{"compound": "sinoite (Si2N2O)", "method": "HSE06+BSE", "ground-state direct-exciton binding energy [eV]": 0.515, "n at 589 nm including e–h interaction": 1.868, "observed": "refractive index = 1.74 (at 589 nm, least principal value)"}
{"compound": "ZnTi2N", "space_group": "P6_3/mmc", "method": "DFT-HSE06", "D(E) averaged from about 0.4 eV below to about 0.4 eV above E_F [states/eV per atom]": 0.359}
{"compound": "C18H24N2O4", "space_group": "P-1", "method": "r2SCAN+rVV10", "mean Bader charge on carbon atoms [e]": 0.30, "mean Bader charge on hydrogen atoms [e]": 0.10, "mean Bader charge on oxygen atoms [e]": -1.25, "mean Bader charge on nitrogen atoms [e]": -1.35}
{"compound": "InMgSm", "space_group": "P-62m", "method": "DFT-HSE06", "intrinsic electron or hole concentration at 300 K [per cm³]": 2.5e+20, "intrinsic electron or hole concentration at 600 K [per cm³]": 2.8e+20, "intrinsic electron or hole concentration at 900 K [per cm³]": 3.5e+20}
{"compound": "GaAgTeS(11-1) slab", "space_group": "Cc", "method": "r2SCAN+rVV10", "E_surf [J m-2]": 0.48}
{"compound": "FrSb2", "space_group": "C2/m", "system": "121Sb Mössbauer spectroscopy", "method": "r2SCAN+rVV10", "average Mössbauer isomer shift (IS) referenced to InSb [mm/s]": -1.16}
{"compound": "Sn2Pd3Ni3", "space_group": "Pmmm", "method": "DFT-r2SCAN", "Ni 3d projected DOS at the Fermi level (states/eV per Ni atom)": 0.67, "Pd 4d projected DOS at the Fermi level (states/eV per Pd atom)": 0.26, "Sn 5s projected DOS at the Fermi level (states/eV per Sn atom)": 0.024, "Sn 5p projected DOS at the Fermi level (states/eV per Sn atom)": 0.048}
{"compound": "Ni6Y12Te", "space_group": "Im-3", "method": "DFT-r2SCAN", "zz component of the Y electric-field-gradient tensor in its principal axis system [×10²¹ V/m²]": -6.07, "η_Q(Y)": 0.95, "zz component of the Ni electric-field-gradient tensor in its principal axis system [×10²¹ V/m²]": 7.67, "η_Q(Ni)": 0.81, "size of the Ni NMR quadrupolar coupling C_Q [MHz]": 30.1, "max. NQR freq. (Ni) [MHz]": 16.6}
{"compound": "CeAl2CmO6", "space_group": "Imm2", "method": "r2SCAN+U", "occupation n_5d per Ce atom": 1.2, "VBM-referenced center of mass of the occupied Ce 5d partial DOS [eV]": -5.08, "occupation n_4f per Ce atom": 1.2, "VBM-referenced center of mass of the occupied Ce 4f partial DOS [eV]": -0.36, "occupation n_3p per Al atom": 0.6, "VBM-referenced center of mass of the occupied Al 3p partial DOS [eV]": -6.36}
{"compound": "rhombohedral TlBiTe2 (0001)/rhombohedral CaGa2As2 (10-14) interface", "method": "r2SCAN+rVV10 with HSE06 band edges", "E_v(TlBiTe2) - E_v(CaGa2As2) [eV]": -1.29, "E_c(TlBiTe2) - E_c(CaGa2As2) [eV]": -1.49}
{"compound": "HfMoCu", "space_group": "P4/nmm", "method": "TM", "remark": "doubtful: the cell isn't fully relaxed", "computed E_g [eV]": 0.00}
{"compound": "Pmmn CuTe(001) on I4/mmm Bi2O2Se(101)", "method": "r2SCAN+rVV10 with HSE06 band edges", "remark": "this method failed a lab check: a barrier's change between two metals on one substrate", "p-type barrier height [eV]": 0.308}
{"compound": "FeNi2SbO6", "space_group": "R3", "method": "r2SCAN+U", "occupation n_3d per Ni atom": 8.2, "VBM-referenced center of mass of the occupied Ni 3d partial DOS [eV]": -2.48, "occupation n_3d per Fe atom": 5.6, "VBM-referenced center of mass of the occupied Fe 3d partial DOS [eV]": -5.96, "occupation n_5s per Sb atom": 0.7, "VBM-referenced center of mass of the occupied Sb 5s partial DOS [eV]": -8.45}
{"compound": "Li3Mg5GeBi3", "space_group": "R3m", "method": "r2SCAN + spin-orbit coupling", "magnitude of the valence-band spin splitting [meV]": 0.00, "energy separation of the spin-split conduction bands [meV]": 0.00}
{"compound": "RbFeIO6", "space_group": "P312", "method": "r2SCAN+U", "computed minimum vertical gap between the valence and conduction bands [eV]": 0.55}
{"compound": "CrRa2N3", "space_group": "P-1", "method": "r2SCAN + spin-orbit coupling", "magnitude of the valence-band spin splitting [meV]": 0.00, "k-linear spin-splitting coefficient of the valence band [eV Å]": 0.00, "energy separation of the spin-split conduction bands [meV]": 0.00, "conduction-band spin-splitting coefficient α [eV Å]": 0.00}
{"compound": "P63/mmc MnTe(10-10) on Pnma BaH2(001)", "method": "r2SCAN+rVV10", "ideal work of separation (W_sep) [J m-2]": 0.924, "minimum atom–atom distance between film and substrate [Å]": 2.00, "interface dipole Δ [eV]": 2.19}
{"compound": "K2Ga3", "space_group": "I4/mmm", "method": "DFT-r2SCAN", "volume per atom [Å³/atom]": 27.3}
{"compound": "α-GaN", "system": "beryllium substitutional on gallium paired with a beryllium substitutional on gallium (Be_Ga–Be_Ga)", "method": "DFT-HSE06", "remark": "the host may rearrange around Be_Ga–Be_Ga(+1)", "defect magnetic moment μ in the q = +1 state [Bohr magnetons]": 1}
{"compound": "MnGaN2", "space_group": "I-42d", "system": "neutral Ga vacancy", "method": "DFT-r2SCAN", "net magnetic moment of the vacancy supercell relative to the pristine supercell [Bohr magnetons]": 0.05}
{"compound": "VTi4Ge3", "space_group": "I4/mcm", "method": "DFT-r2SCAN", "log-log slope of magnetic moment versus volume": 6.08, "bulk modulus (K) [GPa]": 144}
{"compound": "GdHCl2", "space_group": "P63/mmc", "method": "r2SCAN+rVV10", "size of the H NMR quadrupolar coupling C_Q [MHz]": 0.037, "max. NQR freq. (H) [MHz]": 0.028, "zz component of the Cl electric-field-gradient tensor in its principal axis system [×10²¹ V/m²]": 0.34, "η_Q(Cl)": 0.03, "size of the Cl NMR quadrupolar coupling C_Q [MHz]": 0.668, "max. NQR freq. (Cl) [MHz]": 0.334}
{"compound": "wurtzite-stannite MgCu2SiS4", "method": "DFT-HSE06", "computed E_g [eV]": 3.06, "observed": "band gap = 3.2 eV (powder, UV/Vis/NIR diffuse reflectance)"}
{"compound": "HgMgNa2F6", "space_group": "R3", "system": "R3 ordering, 46% unlike pairs", "method": "DFT-HSE06", "mass per unit volume [g/cm^3]": 4.644, "average nearest-neighbour interatomic distance [Å]": 2.081, "a-axis length [Å]": 5.595, "c-axis length [Å]": 30.46}
{"compound": "PaCs2TeI5", "space_group": "I4mm", "method": "DFT-HSE06", "computed minimum vertical gap between the valence and conduction bands [eV]": 2.10, "computed SOC-corrected band gap [eV]": 1.67, "computed smallest same-k valence-to-conduction gap with SOC [eV]": 1.79}
{"compound": "RhYP", "space_group": "I4_1md", "method": "DFT-r2SCAN", "shear modulus μ [GPa]": 45.8, "tensile modulus [GPa]": 124, "negative ratio of transverse to axial strain": 0.35, "mass per unit volume [g/cm^3]": 6.68, "bulk modulus (K) [GPa]": 140, "elastic anisotropy (universal index)": 0.12}
{"compound": "rock-salt NaBr", "space_group": "Fm-3m", "method": "RPBE", "enthalpy of formation [eV per atom]": -1.57, "observed": "formation enthalpy = -361 kJ/mol, or -1.871 eV/atom (compiled standard enthalpy)"}
{"compound": "Cu3K2Ge5O14", "space_group": "P-1", "method": "r2SCAN shifted to the HSE06 gap", "n(0)": 1.75, "optical permittivity ε_opt": 3.05, "refractive index at 589 nm": 1.78, "long-wavelength Δn": 0.110, "birefringence Δn at 589 nm": 0.129, "Abbe's number": 31}
{"compound": "LaAg3Cl6", "space_group": "R-3", "method": "r2SCAN+rVV10", "size of the Cl NMR quadrupolar coupling C_Q [MHz]": 5.14, "max. NQR freq. (Cl) [MHz]": 2.74}
{"compound": "Ba2SiSe3S", "space_group": "P2_1/m", "method": "r2SCAN + spin-orbit coupling", "magnitude of the valence-band spin splitting [meV]": 0.00, "k-linear spin-splitting coefficient of the valence band [eV Å]": 0.00, "energy separation of the spin-split conduction bands [meV]": 0.00, "conduction-band spin-splitting coefficient α [eV Å]": 0.00}
{"compound": "CoRbF4", "space_group": "P-1", "method": "r2SCAN+U", "band-gap shift per unit pressure [meV/GPa]": -14.9, "computed dE_g/d ln V [eV]": 0.34, "computed rate of change of the minimum vertical gap with the natural logarithm of volume [eV]": 0.24, "log-log slope of magnetic moment versus volume": 0.00, "bulk modulus (K) [GPa]": 22.9}
{"compound": "PbTl4Te3", "space_group": "I4/mcm", "system": "cell and ions relaxed in r2SCAN+rVV10", "method": "LC-ωPBE", "computed minimum vertical gap between the valence and conduction bands [eV]": 3.76, "observed": "band gap = 0.19 eV (tetragonal, single crystal, ellipsometry / UV-vis diffuse reflectance)"}